DFT results

SiSn (F4̄3m) (-0.75% biaxial strain in the (111) plane) was studied in PBEsol (remark: without LO-TO splitting), where its top zone-centre optical mode equals 349 cm-1.
Within r2SCAN, B₄Be₃Li₆O₁₂ (P1̄) is found to have an energy above the convex hull of 0.0 meV atom⁻¹, a cohesive energy of 5.82 eV atom⁻¹ and a mass density of 2.37 g/cm^3.
CaScO(BO3) (Pnma) (at 300 K) was studied in r2SCAN, where its cubic force at classical thermal amplitudes (% of harmonic) equals 14, its percentage of the inverse lifetime of heat-carrying phonons due to four-phonon collisions equals 14 and its 100 × κC/(κP + κC) equals 22.
Gd2Ir2O7 (Fd-3m) was studied in r2SCAN, where its vib. free energy (50 K) equals 64 meV atom⁻¹, its vib. free energy (100 K) equals 62 meV atom⁻¹, its vib. free energy (200 K) equals 52 meV atom⁻¹, its vib. free energy (298 K) equals 34 meV atom⁻¹, its vib. free energy (600 K) equals -56 meV atom⁻¹ and its vib. free energy (1000 K) equals -232 meV atom⁻¹.
Within r2SCAN, MgNi₄Sn₃Y₂ (P4̄m2) is found to have an ε2^inter(0.5 eV) of 91, an ε2^inter(0.75 eV) of 37, an ε2^inter(1 eV) of 19, an ε2^inter(1.25 eV) of 16, an ε2^inter(1.5 eV) of 16 and an ε2^inter(2 eV) of 11.
Within r2SCAN+rVV10, a film of orthorhombic Sr₂Sn(001) on chalcopyrite MgGeAs₂(110) is found to have a work per unit area to separate the interface into two free surfaces of 1.22 J/m^2, a closest atomic contact across the interface of 2.66 Å and a potential step due to the interface dipole of -1.63 eV.
La4RuPd2 (C2/m) was studied in r2SCAN, where its G equals 16.8 GPa, its modulus of elasticity equals 45.5 GPa, its Poisson's ratio (μ) equals 0.35, its mass density equals 7.31 g/cm^3, its bulk modulus under hydrostatic loading equals 50.1 GPa and its universal anisotropy equals 1.1.
Within r2SCAN+U, Lu₂Mn₂O₇ (Fd3̄m) is found to have a μ0M of 0.59 T. In experiments on it, the saturation moment per atom is 0.4727 μB (powder, 5 K, magnetization versus field).